First-principles data

C10H14O4Pt in P-1, -2.4% biaxial strain in the (001) plane; rVV10; average volume per atom 8.9 Å³/atom [observed: unstrained C10H14O4Pt (P-1): volume = 9.54 Å³/atom (200 K, diffraction)]
Co₂Ni₅Ir in Immm; r2SCAN; ε″ (interband, 0.5 eV) 103; ε″ (interband, 0.75 eV) 74; ε″ (interband, 1 eV) 49; ε″ (interband, 1.25 eV) 43; ε″ (interband, 1.5 eV) 43; ε″ (interband, 2 eV) 30
MgMnO₃ in Cmcm; r2SCAN+U; formation energy -2.29 eV/atom
LiLa₄CoO₈ in Cmmm; r2SCAN; density 6.92 g/cm³; decomposition energy (negative if stable) -6 meV/atom; E_coh 6.33 eV/atom
LiPu4F10 in P-1; r2SCAN+U; distance between the nearest lithium and fluorine atoms 1.96 Å; distance between the nearest plutonium and fluorine atoms 2.42 Å
V₂NiAl in P4/mmm; r2SCAN (remark: The state that began with all its spins parallel has lost its moments, and lies 40 meV per spin above this order in r2SCAN, which is far less than parallel spins do in the model. So its spins don't follow the model, and none of these values can be relied on); AFM–PM transition temperature T_N 226 K; T_ord (mean field) 508 K; Weiss constant θ -454 K; magnon bandwidth W 202 meV
CdGaAsO in P21/c; r2SCAN+rVV10; formation energy -0.92 eV/atom
SrPdSi in P2₁3, (001) facet, 9.7 Å thick; r2SCAN; electronic density of states near the Fermi level (within about 0.2 eV) 0.564 states/eV per atom
lithium trihydrogen selenite in Pc; r2SCAN; largest longitudinal component of the piezoelectric stress tensor in any direction 0.39 C m⁻²; maximum longitudinal piezoelectric strain constant 8.2 pC/N; maximum shear piezoelectric response d_shear 8.7 pC/N; hydrostatic piezoelectric strain coefficient (magnitude) 6.6 pC/N; piezoelectric voltage constant g_33 maximized over crystal orientation 134 mV m/N; (k_t²)_max 4.8 %
CAs2O5 in P1; r2SCAN+rVV10 and r2SCAN (remark: signs depend on the cell's orientation); piezoelectric modulus d11 -17.1 pC/N; piezoelectric modulus d12 3.3 pC/N; piezoelectric modulus d13 -1.3 pC/N; piezoelectric modulus d14 7.5 pC/N; piezoelectric modulus d15 -6.8 pC/N; piezoelectric modulus d16 2.6 pC/N
PbZn₃TeS₃ in Pm; r2SCAN+SOC; average volume per atom 24.3 Å³/atom
VPtGa in P6₃/mmc; HSE06 (remark: not the ground state; doubtful; without LO-TO splitting); highest phonon wavenumber at q = 0 (without LO–TO splitting) 252 cm^-1